{"compound": "C11H8N2", "space_group": "P-1, No. 2", "method": "HSE06", "calculated band gap [eV]": 3.19}
{"compound": "calcium metagermanate (CaGeO3)", "space_group": "P-1, No. 2", "system": "small electron polaron", "method": "r2SCAN", "trapping energy [eV]": 0.34, "level below conduction band [eV]": 2.59, "distortion energy [eV]": 2.25}
{"compound": "AlSiO3(OH)", "space_group": "P21/c", "method": "r2SCAN", "nearest neighbours (H–O) [Å]": 1.00, "nearest neighbours (Si–O) [Å]": 1.72, "nearest neighbours (Al–O) [Å]": 1.87}
{"compound": "C14H14F6N2O6S2", "space_group": "P-1, No. 2", "method": "r²SCAN+rVV10", "calculated band gap [eV]": 2.97}
{"compound": "Hf4WIn3", "space_group": "P4/mmm, No. 123", "method": "r2SCAN", "electrons per atom (filled shells, Hf 5d)": 3.1, "band centre from the Fermi level (filled shells, Hf 5d) [eV]": -2.12, "electrons per atom (filled shells, W 5d)": 5.1, "band centre from the Fermi level (filled shells, W 5d) [eV]": -2.02, "electrons per atom (filled shells, In 5s)": 1.1, "band centre from the Fermi level (filled shells, In 5s) [eV]": -6.44}
{"compound": "Ba2Y3Si2O8F5", "space_group": "Pba2, No. 32", "method": "r2SCAN", "remark": "signs depend on the cell's orientation", "second-harmonic coefficient (d33) [pm/V]": 0.88, "second-harmonic coefficient (d32) [pm/V]": -0.55, "second-harmonic coefficient (d31) [pm/V]": 0.15}
{"compound": "C15 Au2Pb", "system": "-1.5% biaxial strain in the (001) plane", "method": "PET-OMat-S (machine-learned potential)", "remark": "without LO-TO splitting", "top optical phonon [cm-1]": 170}
{"compound": "C11H11IN4O", "space_group": "P-1, No. 2", "method": "r²SCAN+rVV10 shifted to the HSE06 gap", "refractive index at long wavelengths": 1.87, "electronic permittivity": 3.51, "refractive index at 589 nm": 1.96, "birefringence at long wavelengths": 0.454, "birefringence at 589 nm": 0.555, "onset of direct absorption at 1 per μm [eV]": 2.73}
{"compound": "La2Zn4InSi3", "space_group": "P-4m2, No. 115", "method": "r2SCAN", "permittivity at 633 nm (ε1)": 1.8, "permittivity at 633 nm (ε2)": 25}
{"compound": "Rb2PBr5", "space_group": "I4mm", "method": "r²SCAN+rVV10", "electrons per atom (filled shells, Rb 4p)": 6.0, "band centre from the valence band top (filled shells, Rb 4p) [eV]": -9.86, "electrons per atom (filled shells, P 3p)": 2.6, "electrons per atom (filled shells, Br 4p)": 5.4, "band centre from the valence band top (filled shells, Br 4p) [eV]": -1.96}
{"compound": "Ca2UH8", "space_group": "Immm, No. 71", "method": "r2SCAN", "net moment [μB/atom]": 0.00}
{"compound": "CaTiP2O6", "space_group": "P-1", "method": "r²SCAN+U", "energy of formation [eV/atom]": -2.79}
{"compound": "Ba4RhO", "space_group": "P2/m", "method": "r²SCAN+rVV10", "energy above hull [meV/atom]": 67, "cohesive energy [eV/atom]": 3.93, "density [g/cm³]": 4.88}
{"compound": "Sb2OTe2", "space_group": "C2/m, No. 12", "method": "r²SCAN+rVV10 shifted to the HSE06 gap", "calculated onset above band gap [eV]": 0.16, "onset of direct absorption at 10 per μm [eV]": 1.79, "direct absorption at 589 nm [per μm]": 31, "efficiency of an ideal solar cell 0.5 μm thick by direct absorption [%]": 9.0}
{"compound": "TbNi12B6", "space_group": "R-3m", "method": "r2SCAN", "volume [Å³/atom]": 9.9, "observed": "TbNi12B6 (Cmc21): volume = 10.18 Å³/atom (diffraction)"}
{"compound": "MgHf2Pd9", "space_group": "P4/mmm, No. 123", "method": "r2SCAN", "elastic constant (C11) [GPa]": 235, "elastic constant (C12) [GPa]": 142, "elastic constant (C13) [GPa]": 140, "elastic constant (C33) [GPa]": 221, "elastic constant (C44) [GPa]": 97.7, "elastic constant (C66) [GPa]": 99.3}
{"compound": "HfInB", "space_group": "P-3m1, No. 164", "method": "r2SCAN", "density [g/cm³]": 10.32, "energy above competing phases [meV/atom]": 91, "cohesive energy [eV/atom]": 5.56, "states at Fermi level [per eV per atom]": 0.47}
{"compound": "perovskite lanthanum indate", "method": "r²SCAN with the gap of HSE06, with independent particles", "film's extinction coefficient k at 633 nm": 0.00, "film's refractive index n at 633 nm": 2.08}
{"compound": "Y4Pt3", "space_group": "R-3", "method": "r2SCAN", "width of hyperbolic range [eV]": 0.00, "mean interband ε2 from 800 to 2500 nm": 44}
{"compound": "AgPSe3", "space_group": "P21/c, No. 14", "method": "r²SCAN+rVV10", "mean Bader charge (Ag) [e]": 0.44, "mean Bader charge (P) [e]": 0.39, "mean Bader charge (Se) [e]": -0.28}
{"compound": "ScRhIr6", "space_group": "Fm-3m", "method": "r2SCAN", "plasma frequency [eV]": 6.91, "rms Fermi velocity [×10⁵ m/s]": 6.31, "resistivity times mean free path [×10⁻¹⁶ Ω m²]": 7.17}
{"compound": "Cs2Pd3S4", "space_group": "Fmmm, No. 69", "method": "r²SCAN+rVV10", "bulk modulus [GPa]": 30}
{"compound": "RbGe2SiP3", "space_group": "Pmc21, No. 26", "method": "r²SCAN+rVV10", "electron density of states mass [m_e]": 0.46, "effective density of conduction states at 300 K [per cm³]": 7.9e+18, "distance to the next conduction band [eV]": 0.92, "hole mass [m_e]": 1.2, "hole density of states mass [m_e]": 2.3, "effective density of valence states at 300 K [per cm³]": 8.7e+19}
{"compound": "Nb5Te4", "space_group": "I4/m", "system": "(210) surface", "method": "r2SCAN", "remark": "perhaps lowered by a distortion", "surface energy [J/m2]": 0.40}
{"compound": "ZnGaAl14", "space_group": "Amm2, No. 38", "method": "r2SCAN", "interband ε2 (0.5 eV)": 186, "interband ε2 (0.75 eV)": 178, "interband ε2 (1 eV)": 84, "interband ε2 (1.25 eV)": 68, "interband ε2 (1.5 eV)": 50, "interband ε2 (2 eV)": 20}
{"compound": "Y4Co4In", "space_group": "C2/m, No. 12", "method": "r2SCAN", "states at the Fermi level per eV per atom of its element (Y 4d)": 0.47, "states at the Fermi level per eV per atom of its element (Co 3d)": 0.50, "states at the Fermi level per eV per atom of its element (In 5s)": 0.018, "states at the Fermi level per eV per atom of its element (In 5p)": 0.48}
{"compound": "OsSb4", "space_group": "C2/m, No. 12", "method": "r2SCAN", "density [g/cm³]": 8.42, "energy above competing phases [meV/atom]": 64, "cohesive energy [eV/atom]": 3.63}
{"compound": "ScHfGe2", "space_group": "Amm2, No. 38", "method": "r2SCAN", "states at the Fermi level per eV per atom of its element (Sc 3d)": 0.53, "states at the Fermi level per eV per atom of its element (Hf 5d)": 0.56, "states at the Fermi level per eV per atom of its element (Ge 4s)": 0.007, "states at the Fermi level per eV per atom of its element (Ge 4p)": 0.089}
{"compound": "Zn2SiO4-III", "space_group": "Pnma", "method": "r²SCAN with HSE06 band edges", "remark": "only lower bounds", "p type limit above valence band [eV]": 1.54, "n type limit below conduction band [eV]": -0.54}
{"compound": "Sb3GaS4Te2", "space_group": "Cm, No. 8", "method": "r2SCAN", "volume [Å³/atom]": 34.1}
{"compound": "scheelite-type BaWO4", "space_group": "I41/a", "method": "revTPSS", "energy of formation [eV/atom]": -2.61, "observed": "formation enthalpy = -1703 kJ/mol (298 K)"}
{"compound": "Ag3Au8Al2", "space_group": "P2/m, No. 10", "method": "r2SCAN", "permittivity at 633 nm (ε1)": -18, "permittivity at 633 nm (ε2)": 10}